| Compound | Symmetry | System | Functional | V/N [Å^3/atom] | lab value |
|---|---|---|---|---|---|
| LuBr3 | R-3 | - | r2SCAN+rVV10 | 32.5 | - |
| orthorhombic La3SbAs2 | Immm | - | r2SCAN+rVV10 | 31.2 | - |
| cubic AlMo3 | Fm-3m | - | HSE | 15.2 | - |
| monoclinic ordered Si0.5Ge0.5SSe | P21 | - | r2SCAN+D3(BJ) | 25.6 | - |
| tetragonal Mg2InBi | P4/mmm | - | HSE | 25.1 | - |
| trigonal WMo2TiSe8 | P3m1 | under uniaxial strain of +1.2% in the [11-20] direction | HSE06+D3(BJ) | 19.4 | - |
| orthorhombic SrRh2Ga2 | Fddd | - | r²SCAN | 20.4 | - |
| tetragonal TaPd | P4/nmm | ε_biax = +3% in the (001) plane | GGA-PBEsol | 16.6 | - |
| La3PN5 | P-1 | - | r2SCAN+rVV10 | 14.9 | - |
| monoclinic La4CoAg2 | C2/m | at a pressure of 6 GPa | r²SCAN | 24.3 | - |
| triclinic C18H13AuFP | P-1 | - | r2SCAN+rVV10 | 10.5 | - |
| hexagonal CaZnSn | P63mc | - | r²SCAN | 23.6 | volume = 23.86 Å³/atom (diffraction) |